First-principles data

compound & space group & case & expt. & functional & remark & result \\
\hline
gamma-InSe & R3m & - & electron mass = 0.081 m_e (layered, along c, cyclotron resonance) & r²SCAN+rVV10 & - & mean electron effective mass 0.12 electron masses \\
LiAlAsCl7 & No. 186 & - & - & r²SCAN+D4 & - & net magnetic moment 0.00 μB per atom \\
TiZnAl2 & No. 123 & - & - & r²SCAN, harmonic & - & lowest optical phonon at Γ (negative if imaginary) by r2SCAN 184 cm⁻¹; highest phonon at Γ without the LO shift by r2SCAN 361 cm⁻¹; lowest phonon among the waves that double the cell (negative if imaginary) by r2SCAN 130 cm⁻¹; most imaginary phonon (negative, or 0 if there is none) by r2SCAN 0 cm⁻¹; top of the phonon spectrum by r2SCAN 392 cm⁻¹; mean phonon frequency by r2SCAN 239 cm⁻¹ \\
gamma-iron & - & - & Fe (Im-3m): Debye temperature = 464 K (300 K, from elastic constants) & PBE & not the ground state & elastic Debye temperature 606.1 K \\
vacancy-ordered double perovskite cesium hafnium iodide & - & - & - & PBEsol & - & lowest optical phonon at the zone centre (negative if imaginary) 14.45 cm⁻¹ \\
scandium borate (ScBO3) & No. 155 & - & ScBO3 (R-3c): bulk modulus = 166 GPa (synchrotron powder XRD in a diamond anvil cell at room temperature) & r2SCAN & - & bulk modulus 170 GPa \\
Fe2VS4 & No. 2 & - & - & r2SCAN & - & formation energy -0.73 eV per atom \\
WMoS2Se2 & No. 8 & nanosheet, 1-layer & - & PBE+D3(BJ) & - & cleavage energy 0.55 J/m² \\
cadmium metaarsenate (CdAs2O6) & No. 162 & - & - & HSE06 & - & calculated band gap 3.93 eV \\
Ba2P7I & No. 11 & - & - & r²SCAN+rVV10 & - & formation energy -0.88 eV per atom \\
Na2O & P63mc & - & Na2O (Fm-3m): volume = 14.25 Å³/atom (diffraction) & r2SCAN & - & volume 13.8 Å³ per atom \\
ScAgSe2 & No. 164 & +1.5% (0001) biaxial strain & - & PBEsol & - & volume 21.2 Å³ per atom \\
LaAl & No. 221 & - & LaAl (Cmcm): band gap = 0 eV (a metal, no gap) & PBE & - & calculated band gap 0.00 eV \\
ScRh4PtP & No. 123 & - & - & r2SCAN & - & density 11.03 g/cm³; energy above competing phases 58 meV/atom; cohesive energy 5.76 eV/atom; states at Fermi level 0.73 per eV per atom \\
VCrGeC & No. 186 & - & - & r2SCAN & - & formation energy -0.28 eV per atom \\
beryllium silicon nitride (BeSiN2) & No. 33 & - & - & r2SCAN & - & static dielectric constant 8.5 \\
TiGeSi & Fdd2 & - & - & PBEsol & - & density of states within about 0.2 eV of the Fermi level 0.363 states/eV per atom; Drude plasma energy (mean over directions) 4.995 eV; resistivity times mean free path, ρλ (mean over directions) 13.07 10⁻¹⁶ Ω m² \\
barium hexagallate (BaGa12O19) & No. 186 & - & - & r2SCAN & - & density 6.32 g/cm³; energy above competing phases 0 meV/atom; cohesive energy 4.99 eV/atom \\
beta-lithium gallate & - & - & - & a fit to the RPA's screening (on r²SCAN's bands) & - & inverse range of the screening 1.37 Å⁻¹ \\
AgInSn & No. 160 & - & - & PBEsol & - & density of states within about 0.2 eV of the Fermi level 0.422 states/eV per atom; mean Fermi velocity 10.58 10⁵ m/s; elastic constant C11 60.71 GPa; elastic constant C12 52.86 GPa; elastic constant C13 61.78 GPa; elastic constant C33 78.52 GPa \\
K3PdO3 & No. 2 & - & - & r2SCAN & - & density 3.61 g/cm³; energy above competing phases 11 meV/atom; cohesive energy 3.34 eV/atom \\
NaBaLaI3Br3 & No. 174 & - & - & r²SCAN+rVV10 & - & density 5.13 g/cm³; energy above competing phases 20 meV/atom \\
K2CoO3 & No. 63 & double counting: fixed, kelvin: 600 & - & PBEsol+DMFT at 600 K with a fixed double counting, paramagnetic & - & paramagnet's gap by DMFT 0.0 eV; mass enhancement by DMFT 3.8; electronic heat capacity coefficient γ by DMFT, per formula unit 45.8 mJ/(mol K²); paramagnet's largest lasting local moment along one axis by DMFT 1.3 μB; largest instantaneous local moment along one axis by DMFT 1.78 μB \\
Sr2FeTiO6 & No. 123 & - & - & r²SCAN+U & - & volume 11.7 Å³ per atom \\
Li9Fe5O14 & No. 5 & double counting: following, kelvin: 1200 & - & PBEsol+DMFT at 1200 K, paramagnetic & - & paramagnet's gap by DMFT 0.7 eV; paramagnet's largest lasting local moment along one axis by DMFT 4.6 μB; largest instantaneous local moment along one axis by DMFT 4.66 μB \\
K2NiF4-type Sr2VO4 (001) surface & - & t_film = 19.2 Å & - & PBEsol & - & net magnetic moment 0.11 μB per atom \\
Ce2Si7 & No. 65 & - & - & r2SCAN & - & density 5.10 g/cm³; energy above competing phases 150 meV/atom; cohesive energy 4.81 eV/atom; states at Fermi level 0.76 per eV per atom \\
ThIr3B2 & No. 191 & - & volume = 13.84 Å³/atom (diffraction) & PBEsol & - & volume 13.7 Å³ per atom \\
AuCu3-type ScGa3 & - & - & - & PBE & - & lowest optical phonon at the zone centre (negative if imaginary) 128.1 cm⁻¹ \\
CdPbSe2 & P-4m2 & - & - & PBEsol & - & mean electron effective mass 0.29 electron masses \\
BiNbS2 & P-6m2 & - & - & r2SCAN & - & share of sunlight that a flat surface absorbs 47 %; plasmonic quality −ε1/ε2 at 633 nm 0.04; reflectance at 633 nm 45 %; transmittance of daylight through a film 10 nm thick 40 % \\
MgCu2Ge & No. 225 & - & - & AM05 & - & calculated band gap 0.00 eV \\